First-principles data

| crystal | symmetry | case | theory | remark | result | lab value |
|---|---|---|---|---|---|---|
| PtNaK₂Ge₄ | Pmmn | - | r2SCAN+rVV10 | - | spin polarisation of the current, negative for the minority spin 0.0 %; root-mean-square Fermi velocity 5.74 10⁵ m/s; lowest plasma frequency of any direction 0.57 eV; resistivity times mean free path 35.2 10⁻¹⁶ Ω m²; resistivity times mean free path, along the best axis 22.7 10⁻¹⁶ Ω m²; resistivity times mean free path, along the worst axis 375.9 10⁻¹⁶ Ω m² | - |
| K2ThF6 | P-62m | - | DFT-r2SCAN | - | density 4.95 g/cm³; energy above competing phases -28 meV/atom; cohesive energy 5.33 eV/atom | density 4.91 g/cm³ (hexagonal) |
| RhBiSr₂O₆ | P2₁/c | - | DFT-r2SCAN | - | volume 13.5 Å³ per atom | - |
| LaYAl4 | I-4m2 | - | PET-OMAD-S (machine-learned potential) | - | volume 20.7 Å³ per atom | - |
| Tl2Po2O5 | I-4m2 | - | DFT-r2SCAN | - | electronic permittivity 6.61 | - |
| BiTeBr | Pnma | - | r2SCAN+rVV10 | - | density 6.72 g/cm³; energy above competing phases 61 meV/atom; cohesive energy 2.66 eV/atom | BiTeBr (P3m1): density 6.65 g/cm³ |
| MoKRb₂F₆ | Fm-3m | - | DFT-PBE | - | volume 19.6 Å³ per atom | volume 17.69 Å³/atom (diffraction) |
| Tl₄Sm₂Li₂Na | I4/mmm | - | DFT-r2SCAN | 4f moments left out | net magnetic moment 0.00 μB per atom | - |
| GdU2O5F | Imm2 | - | DFT-r2SCAN | - | largest atomic moment 6.87 μB; magnetisation 0.28 T; lead of parallel spins over the best other order -2 meV per magnetic atom | - |
| IrCaKH₆ | F-43m | - | r2SCAN, for one domain at 0 K | - | size of the longitudinal piezoelectric coefficient d along c 0.0 pC/N | - |
| AgAuF₄ (silver tetrafluoroaurate) | I4/mcm | - | r2SCAN+rVV10 | - | net magnetic moment 0.00 μB per atom | - |
| ZnRuSrH₆ | F-43m | - | DFT-r2SCAN | - | density 4.91 g/cm³; energy above competing phases 129 meV/atom; cohesive energy 2.88 eV/atom | - |
| Cd₄Sr | I4/mmm | - | MACE-MPA-0 (machine-learned potential) | without LO-TO splitting | highest zone-center phonon frequency 127 cm⁻¹ | - |
| LiAlC | R-3m | - | DFT-HSE06 | - | calculated band gap 1.69 eV | - |
| BiIrZr | F-43m | - | r2SCAN+D4 | - | volume 22.1 Å³ per atom | - |
| Bi₂LuO₄Cl | P4/mmm | - | r2SCAN+rVV10 | - | density 8.92 g/cm³; energy above competing phases -66 meV/atom; cohesive energy 5.08 eV/atom | - |
| MnAg₂Cs₂Te₄ | C222 | - | DFT-r2SCAN | - | formation energy -0.65 eV per atom | - |
| NbCaSr₂Sb₃O | Pnma | - | DFT-r2SCAN | - | volume 31.5 Å³ per atom | - |
| BOF (boron oxyfluoride) | Pmn2₁ | - | r2SCAN+D4 | - | density 2.91 g/cm³; energy above competing phases 34 meV/atom | - |
| Ruddlesden-Popper barium orthostannate | I4/mmm | - | PET-OMAD-S (machine-learned potential) | - | shear modulus (Hill average) 51.99 GPa; Young's modulus (Hill average) 133.7 GPa; elastic constant C11 187.4 GPa; elastic constant C12 49.90 GPa; elastic constant C13 67.33 GPa; elastic constant C33 193.5 GPa | - |
| Ga₃PAs₂ | P3m1 | - | GW (G₀W₀@PBE) | - | calculated smallest direct gap 1.320 eV | - |
| CdI2-type hafnium disulphide | - | nanosheet, 3 monolayers | DFT (LDA) | - | cleavage energy 0.20 J/m² | - |
| Co₃NaS₅ | Cmcm | - | DFT-r2SCAN | - | density 4.37 g/cm³; energy above competing phases 180 meV/atom; cohesive energy 3.82 eV/atom; states at Fermi level 0.24 per eV per atom | - |
| CoBeF₅ | P4/n | - | DFT-r2SCAN | - | density 3.66 g/cm³; energy above competing phases 39 meV/atom; cohesive energy 4.54 eV/atom | - |
| Bi₂S₃ (bismuth trisulfide) | P-3m1 | - | r2SCAN+rVV10 | - | formation energy -0.42 eV per atom | Bi2S3 (bismuthinite, Pnma): formation enthalpy -143.1 kJ/mol |
| ordered Ta₀.₅Nb₀.₅C | P-4m2 | - | DFT-PBEsol | - | bulk modulus 228 GPa | - |
| Al₅Ti₂Si | P-4m2 | - | DFT-PBE | - | net magnetic moment 0.00 μB per atom | - |
| hexagonal potassium silicofluoride | P6₃mc | - | DFT-r2SCAN | - | electronic permittivity by r2SCAN 1.87 | - |
| SrRaNa₂As₂(0 0 1) | P4/nmm | - | DD-RSH-CAM, with the vacuum from r2SCAN+rVV10 | - | surface ionisation energy by DD-RSH-CAM 1.94 eV; surface electron affinity by DD-RSH-CAM 0.79 eV | - |
| FeSc₂Si₂ | Immm | - | DFT-r2SCAN | - | largest atomic moment 1.94 μB; magnetisation 0.00 T; size of the spin polarisation at Fermi level 0.0 %; lead of parallel spins over the best other order -73 meV per magnetic atom | - |
| K2ClBr | R-3m | +3% uniaxial strain along [11-20], other dimensions held | vdW-DF-cx | - | energy relative to the unstrained cell 2.455 meV/atom; uniaxial stress, positive in tension 0.743 GPa | - |
| MoWTa₂C₃ | P3m1 | - | DFT-PBE | - | formation energy -0.32 eV per atom | - |